tetragonal BaIr2B2 (I4/mmm); a learned potential, harmonic, at constant volume, without any electrons' part, on a structure that the potential relaxed and DFT didn't; lattice specific heat C_v at 298 K (harmonic phonons, ML potential) 102.0 J/(mol K)
hexagonal NbMo2Co3 (P-6m2); PBEsol+DMFT; electronic specific-heat coefficient γ 32.700 mJ/(mol K²)
rock-salt NbC (Fm-3m); PBEsol+DMFT; electronic specific-heat coefficient γ 1.774 mJ/(mol K²); vs expt.: Sommerfeld coefficient = 3 mJ/(mol K²) (from the normal state's heat capacity, on a pressed powder)
orthorhombic NbV6W (Amm2); r2SCAN; formation energy relative to the convex hull 66 meV atom⁻¹; energy of cohesion 5.30 eV atom⁻¹; density of states at the Fermi level 1.27 per eV per atom; Sommerfeld parameter γ from the bare DOS at E_F 24.00 mJ/(mol K²); crystal density 8.46 g/cm3; formation energy E_f calculated with spin–orbit coupling (SOC) 0.008 eV atom⁻¹
Sn2V2SSe7 (P3m1), on the lattice of Ti2V2SSe7; PBEsol+DMFT; electronic specific-heat coefficient γ 29.22 mJ/(mol K²)
orthorhombic ZrFe2B4 (Immm); PBEsol+DMFT; electronic specific-heat coefficient γ 31.745 mJ/(mol K²)
cubic VMn2As(110) surface (Fm-3m), 8.0 Å film; PBEsol+DMFT; electronic specific-heat coefficient γ 21.916 mJ/(mol K²)
tetragonal TiZrBi (I4/mmm); PBEsol+DMFT; electronic specific-heat coefficient γ 12.711 mJ/(mol K²)
rock-salt scandium monoselenide (ScSe) (Fm-3m); r2SCAN, harmonic, at constant volume; r²SCAN-calculated harmonic lattice heat capacity C_v at 298 K 47.4 J/(mol K)
hexagonal Zr2AsN (P6_3/mmc); r2SCAN; formation energy relative to the convex hull 106 meV atom⁻¹; energy of cohesion 6.30 eV atom⁻¹; density of states at the Fermi level 0.17 per eV per atom; Sommerfeld parameter γ from the bare DOS at E_F 1.60 mJ/(mol K²); crystal density 7.11 g/cm3
Sr2CaBi2Cu2O8 (I4/mmm); r2SCAN+rVV10; formation energy relative to the convex hull 83 meV atom⁻¹; energy of cohesion 4.70 eV atom⁻¹; density of states at the Fermi level 0.11 per eV per atom; Sommerfeld parameter γ from the bare DOS at E_F 4.1 mJ/(mol K²); crystal density 6.94 g/cm3; formation energy E_f calculated with spin–orbit coupling (SOC) -1.846 eV atom⁻¹; vs expt.: density = 6.5 g/cm³ (Bi-2212, approximate value, X-ray density)
trigonal Ta3C2 (P-3m1); r2SCAN; formation energy relative to the convex hull 24 meV atom⁻¹; energy of cohesion 8.51 eV atom⁻¹; density of states at the Fermi level 0.27 per eV per atom; Sommerfeld parameter γ from the bare DOS at E_F 3.15 mJ/(mol K²); crystal density 14.75 g/cm3; formation energy E_f calculated with spin–orbit coupling (SOC) -0.691 eV atom⁻¹
tetragonal La2AuGa4Al3 (P-4m2); r2SCAN; formation energy relative to the convex hull 73 meV atom⁻¹; energy of cohesion 3.94 eV atom⁻¹; density of states at the Fermi level 0.23 per eV per atom; Sommerfeld parameter γ from the bare DOS at E_F 5.3 mJ/(mol K²); crystal density 6.77 g/cm3; formation energy E_f calculated with spin–orbit coupling (SOC) -0.604 eV atom⁻¹
orthorhombic Ca3LaPd2 (Pmc2_1); r2SCAN; formation energy relative to the convex hull 58 meV atom⁻¹; energy of cohesion 3.57 eV atom⁻¹; density of states at the Fermi level 0.75 per eV per atom; Sommerfeld parameter γ from the bare DOS at E_F 10.56 mJ/(mol K²); crystal density 4.70 g/cm3
cristobalite-type boron orthophosphate (BPO4) (I-4), at 12 GPa; PBEsol; lowest ω_opt(Γ) (< 0 if imaginary) 288.7 cm⁻¹; isotropically averaged linear thermal expansion coefficient (TEC) at 300 K 5.441 10⁻⁶/K; heat-capacity-weighted average of the mode Grüneisen parameters at 300 K 0.648; heat capacity at 300 K under constant pressure 75.72 J/(mol K); absolute entropy at 298.15 K 56.784 J/(mol K); vs expt.: BPO4 (I-4) at ambient pressure: linear thermal expansion coefficient = 9.4 10⁻⁶/K (powder, 298 to 1173 K, high-temperature X-ray diffraction)
tetragonal Ni3RhAg2Cu6 (I4mm); PBEsol+DMFT; electronic specific-heat coefficient γ 51.22 mJ/(mol K²)